Computed values

A15 Mo3Pt was studied in DFT-HSE06, where its density of states within about 0.2 eV of the Fermi level equals 0.554 states/eV per atom.

CdCoTeO6 (#163) was studied in r2SCAN+U, where its mean electron effective mass equals 6.20 electron masses.

As measured, ScNbO4 (P2/c) has an optical gap of 4.8 eV (from a fit with excitons, not a Tauc plot, at room temperature, by diffuse reflectance, on a powder). Within DFT-HSE06, scandium orthoniobate (#88) is found to have a calculated band gap of 5.05 eV.

AgCuSiTe3 (#9) was studied in r2SCANh, where its calculated least direct gap equals 0.95 eV, its density equals 5.75 g/cm³ and its energy above competing phases equals 18 meV/atom.

a film of cubic MgCu2(100) on cubic Si(100) was studied in r2SCAN+rVV10 with HSE06 band edges (remark: this method failed a lab check: a barrier's change between two metals on one substrate), where its electron barrier equals 0.59 eV and its hole barrier equals 0.53 eV.

Within DFT-r2SCAN, PbSn2ZnTe4 (Pmm2) is found to have a density of 6.620 g/cm³, a mean distance to the nearest neighbour of 2.959 Å, a lattice constant a of 4.417 Å, a lattice constant b of 6.338 Å, a lattice constant c of 9.142 Å and a mean distance from the Te site to its first shell of neighbours of 3.146 Å.

Mg2NiAu3Zn10 (Cm) was studied in DFT-r2SCAN, where its formation energy equals -0.18 eV per atom.

glassy Si25As7Sb10Se58 was studied in r2SCAN+rVV10 (remark: a learned potential made the glass; this method failed its lab check; its conductivities tend to be low), where its Allen-Feldman thermal conductivity at 300 K equals 0.143 W/(m K) and its thermal diffusivity at 300 K equals 0.116 mm²/s.

Nb on Ga's site in amorphous Ga2O3 (mean over sites) was studied in DFT-HSE06 (remark: this method failed its lab check; a learned potential made the glass), where its effective correlation energy U (charge +1) equals 0.76 eV.

LiNb6Cl19 (#51) was studied in r2SCAN+SOC, where its valence spin splitting equals 0.00 meV, its valence spin splitting coefficient α equals 0.00 eV Å, its conduction spin splitting equals 0.00 meV and its conduction spin splitting coefficient α equals 0.00 eV Å.

C4H8Li2O8 (#2) was studied in r2SCAN+rVV10, where its nearest neighbours (H–O) equals 0.98 Å, its nearest neighbours (H–C) equals 1.10 Å, its nearest neighbours (C–O) equals 1.25 Å and its nearest neighbours (Li–O) equals 1.84 Å.

A neutral C vacancy (site 4 of 4) in Ti5NbAl2C4 (P3m1) (48-atom cell, from the pure elements) was studied in DFT-r2SCAN, where its formation energy equals 2.65 eV.

Within DFT-HSE06, interstitial Mo in scheelite-type CaMoO4 (I41/a) is found to have a transition level above valence band (+4/+3) of 1.31 eV, a transition level below conduction band (+4/+3) of 3.75 eV, a transition level above valence band (+3/+2) of 2.16 eV and a transition level below conduction band (+3/+2) of 2.90 eV.

Within DFT-HSE06, GdVO4 (P4/nbm) is found to have a calculated band gap of 3.82 eV.

Within DFT-r2SCAN, La2Zn2Sn (#127) is found to have an absorption of a small sphere in water (400 to 700 nm) of 16 μm²/μm³ and an absorption of a small sphere in water (700 to 1350 nm) of 4.5 μm²/μm³.

Within DFT-HSE06, a random alloy of Gd0.625Bi0.375VO4 (I41/amd) is found to have a calculated band gap of 4.16 eV.

AgMg2AlTe4 (#121) was studied in r2SCAN+rVV10 shifted to the HSE06 gap, where its calculated onset above band gap equals 0.11 eV, its onset of direct absorption at 10 per μm equals 3.40 eV, its direct absorption at 589 nm equals 0.00 per μm and its efficiency of an ideal solar cell 0.5 μm thick by direct absorption equals 7.4 %.

Ag2MgGeO4 (#82) was studied in HSE06 with spin-orbit coupling where it matters, averaged at 300 K, over all directions, where its mean hole mass in HSE06 equals 3.27 mₑ.

Within DFT-r2SCAN, Zr4VNi4P4 (#87) (remark: metallic, and in good metals electrons carry most of the heat) is found to have a bulk over shear modulus of 1.85, a longitudinal sound speed of 6.80 km/s, a transverse sound speed of 3.81 km/s, a mean sound speed of 4.24 km/s, a Debye temperature of 522 K and a minimum lattice thermal conductivity of 1.4 W/(m K).

MoPd4Pt4 (#139) was studied in DFT-r2SCAN, where its reflectance (450 nm) equals 71 %, its reflectance (550 nm) equals 74 %, its reflectance (633 nm) equals 75 % and its reflectance (650 nm) equals 75 %.

Within DFT-r2SCAN, Y2ScPdGa3Ge2 (Amm2) is found to have a field gradient Vzz (Pd) of 2.43 ×10²¹ V/m², a field gradient's asymmetry (Pd) of 0.18, a quadrupole coupling size (Pd) of 38.8 MHz, a highest NQR line (Pd) of 11.6 MHz, a field gradient Vzz (Ge) of -11.4 ×10²¹ V/m² and a field gradient's asymmetry (Ge) of 0.03.

Within DFT-r2SCAN, a self-trapped electron in MgZn2N2 (P-3m1) (remark: no self-trapped carrier was found) is found to have a trapping energy of 0.00 eV.

Mg4NiPdAl2 (#187) ((1+1) SL) was studied in EAM (force field), where its bulk modulus equals 64 GPa.

AgAl5S8 (F-43m) was studied in DFT-r2SCAN, where its electron Frohlich coupling equals 0.635, its electron polaron binding equals 34 meV, its electron polaron mass equals 0.30 m_e, its hole Frohlich coupling equals 1.54, its hole polaron binding equals 84 meV and its mean longitudinal polar phonon equals 54 meV.